Simulation summary

1. Hf1 Te4 Ti2 (#12): r²SCAN+rVV10 incompressibility 56 GPa
2. Zr2MnZn (P4/mmm), at 2.5 GPa: r2SCAN DOS near EF (about ±0.2 eV) 0.751 states/eV per atom, mean Fermi speed 3.364 10⁵ m/s
3. Ca3 Pt5 Zn6 (#59): r2SCAN DOS at EF with SOC 0.37 per eV per atom, atomization energy per atom with SOC 3.64 eV atom⁻¹
4. Fm-3m Cs2TeCl6(110) on F-43m ZnS(110): r²SCAN+rVV10 with HSE06 band edges valence band lineup (Cs₂TeCl₆ measured from ZnS) -1.24 eV, conduction band lineup (Cs₂TeCl₆ measured from ZnS) -1.45 eV
5. As2 S15 (#15), substitutional phosphorus impurity at the sulfur site (P(S)): r²SCAN+rVV10, against HSE06's band edges position of the defect's donor level below E_CBM 2.42 eV, acceptor level above the VBM 1.52 eV, depth ΔE of the deepest defect level from the closer of Ec and Ev 1.22 eV
6. Al1 B5 N4 P2 (#146), under biaxial strain of +0.5% in the (0001) plane: LDA conduction-band effective mass 0.79 m_0
7. Au2 Ba1 Ge1 S1 Se3 (#1): r2SCAN NLO coefficient d_powder 24.3 pm/V, maximum SHG coefficient d for parallel pump and harmonic polarizations 45.4 pm/V, Miller coefficient 0.108 pm/V
8. Al2 Fe6 N1 (#123): PET-OMat-S (machine-learned potential) min. optical phonon freq. at Γ (imag. as negative) 140.1 1/cm
9. zinc-blende ZnS(110) slab (#216), outermost layer ZnS, subsurface ZnS, from the bulk band edges: HSE06 valence band maximum below the vacuum level 6.76 eV [expt.: surface ionisation energy 7.5 eV ((110) face, photoemission)]
10. CeCuOTe (P21/m): r2SCAN elastic constant C44 23.4 GPa, elastic constant C55 22.5 GPa, elastic constant C66 39.7 GPa, elastic constant C15 8.6 GPa, elastic constant C25 2.7 GPa, elastic constant C35 -0.7 GPa
11. Al1 Cd1 Sb1 Te1 (#160): r²SCAN with spin–orbit coupling number density of carriers of each sign without doping at 900 K 6.3e+15 cm⁻³
12. C1 Mg1 Nb2 (#194): r2SCAN average Mg Bader charge 1.37 e, average Nb Bader charge 0.28 e, average C Bader charge -1.92 e